DFT results

Compound	Space group	System	experiment	Method	Remark	Result
SrSnNb2O6	R3m, No. 160	under 4 GPa	-	hybrid DFT (HSE06)	-	density of states within about 0.2 eV of the Fermi level 0.076 states/eV per atom
ScRhPtIn(100)	I-4m2, No. 119	8.5-Å-thick slab	-	HSE12s	-	density of states within about 0.2 eV of the Fermi level 0.329 states/eV per atom
Pd7PbP2	I4/mmm	+1.2% biaxial strain in the (001) plane	-	DFT (PBEsol)	doubtful	density of states within about 0.2 eV of the Fermi level 0.439 states/eV per atom
Zn2GaIn	Pmma	on the lattice of Zn2GaAl	-	DFT (LDA)	-	density of states within about 0.2 eV of the Fermi level 0.301 states/eV per atom
ZrTiV3Ir	R3m, No. 160	-	-	DFT (r2SCAN)	-	density of states within about 0.2 eV of the Fermi level 0.495 states/eV per atom
ZrTiSn2Se2	P4mm, No. 99	under 1 GPa	-	DFT (PBEsol)	-	density of states within about 0.2 eV of the Fermi level 0.405 states/eV per atom
TaRh3Co3Al	Amm2, No. 38	under +2.25% shear between [001] and [010]	-	hybrid DFT (HSE06)	-	density of states within about 0.2 eV of the Fermi level 0.482 states/eV per atom; energy relative to the unstrained cell 2.520 meV/atom; shear stress 2.800 GPa
Co2Al	Cmmm, No. 65	-	-	r2SCAN-L	-	density of states within about 0.2 eV of the Fermi level 0.649 states/eV per atom; spin polarisation near the Fermi level -24.08 %; largest spin moment on one atom 1.907 μB
Au3In	I4/mmm	-	-	WC	-	density of states within about 0.2 eV of the Fermi level 0.317 states/eV per atom; mean Fermi velocity 11.18 10⁵ m/s
CaPdP	P63/mmc, No. 194	(10-10)-plane biaxial strain: -1%	-	DFT (r2SCAN)	-	density of states within about 0.2 eV of the Fermi level 0.582 states/eV per atom; energy relative to the unstrained cell 1.877 meV/atom; mean in-plane stress, positive in tension -1.450 GPa
Sc8Te	P-62m	(10-10) surface, 7.2 Å film	-	HSE03	-	density of states within about 0.2 eV of the Fermi level 1.033 states/eV per atom
LaGa3Al	I4mm, No. 107	-	-	DFT (PBEsol)	-	density of states within about 0.2 eV of the Fermi level 0.377 states/eV per atom
MgCd3Ga5	Fmm2, No. 42	-	-	DFT (PBEsol)	-	density of states within about 0.2 eV of the Fermi level 0.361 states/eV per atom
LaPd2Al	Pmmn, No. 59	-	-	DFT (LDA)	doubtful	density of states within about 0.2 eV of the Fermi level 0.528 states/eV per atom
Ti8Ge	I4/mmm, No. 139	-1% uniaxial deformation along [110]	-	DFT (r2SCAN)	-	density of states within about 0.2 eV of the Fermi level 1.118 states/eV per atom; energy relative to the unstrained cell 0.389 meV/atom; uniaxial stress, positive in tension -0.792 GPa
Pt5Cu	P4/mmm, No. 123	-	-	hybrid DFT (HSE06)	-	density of states within about 0.2 eV of the Fermi level 1.026 states/eV per atom
Nb3CrC2N2	P3m1, No. 156	cell parameters taken from Nb3MoC2N2	-	DFT (PBEsol)	-	density of states within about 0.2 eV of the Fermi level 0.541 states/eV per atom
Pt5Au	P4/mmm, No. 123	-	-	DFT (r2SCAN)	-	density of states within about 0.2 eV of the Fermi level 1.386 states/eV per atom
Cu5Ge	C2/m, No. 12	-	-	vdW-DF2	-	density of states within about 0.2 eV of the Fermi level 0.330 states/eV per atom
β-Co	-	-3% uniaxial deformation along [001]	Co (cubic close-packed (fcc), nanocrystalline, Fm-3m): ordered moment 1.8 μB (film, 21.6 nm, for Co, 300 K, SQUID magnetometry)	HISS	-	density of states within about 0.2 eV of the Fermi level 0.425 states/eV per atom; spin polarisation near the Fermi level -58.12 %; largest spin moment on one atom 1.941 μB
CaMgPd2Si2	P-3m1, No. 164	-	-	rSCAN	-	density of states within about 0.2 eV of the Fermi level 0.392 states/eV per atom
Mo4GeC2Sb	P-6m2	on the lattice of Nb4GeC2Sb	-	LAK	-	density of states within about 0.2 eV of the Fermi level 0.578 states/eV per atom
Ba4Rh2AuZn(11-20)	P-6m2, No. 187	11.3-Å-thick slab	-	DFT (LDA)	-	density of states within about 0.2 eV of the Fermi level 0.626 states/eV per atom
ScGe3(001)	Cmcm, No. 63	9.5-Å-thick slab	-	r2SCAN+SOC	-	density of states within about 0.2 eV of the Fermi level 0.458 states/eV per atom
HfW3B4	Pmm2, No. 25	-	-	hybrid DFT (HSE06)	-	density of states within about 0.2 eV of the Fermi level 0.265 states/eV per atom
Y2CoIr2Au	C2/m, No. 12	-	-	DFT (PBEsol)	-	density of states within about 0.2 eV of the Fermi level 0.945 states/eV per atom; spin polarisation near the Fermi level -32.06 %; largest spin moment on one atom 1.281 μB
Y3Ir2AgIn3	P-62m	at 2 GPa	-	revTPSS	-	density of states within about 0.2 eV of the Fermi level 0.617 states/eV per atom
TiIn	P4/mmm, No. 123	-	-	DFT (r2SCAN)	-	density of states within about 0.2 eV of the Fermi level 0.701 states/eV per atom; mean Fermi velocity 4.121 10⁵ m/s
CaCd	Pnma, No. 62	-	-	DFT (LDA)	-	density of states within about 0.2 eV of the Fermi level 0.800 states/eV per atom; shear modulus (Hill average) 14.38 GPa; Young's modulus (Hill average) 38.07 GPa; Poisson's ratio (Hill average) 0.324; longitudinal speed of sound in a polycrystal 3.458 km/s; transverse speed of sound in a polycrystal 1.766 km/s
CaLaNi2Si4	Amm2	at 6 GPa	-	r2SCAN+rVV10	-	density of states within about 0.2 eV of the Fermi level 0.384 states/eV per atom
ZrTaN2	Pmma, No. 51	-	-	DFT (PBEsol)	-	density of states within about 0.2 eV of the Fermi level 0.401 states/eV per atom; shear modulus (Hill average) 169.9 GPa; Young's modulus (Hill average) 430.8 GPa; Poisson's ratio (Hill average) 0.268; longitudinal speed of sound in a polycrystal 6.891 km/s; transverse speed of sound in a polycrystal 3.880 km/s
Pt2GeSi2	P63/mmc	on the lattice of Pt2SnSi2	-	r2SCAN+SOC	-	density of states within about 0.2 eV of the Fermi level 0.332 states/eV per atom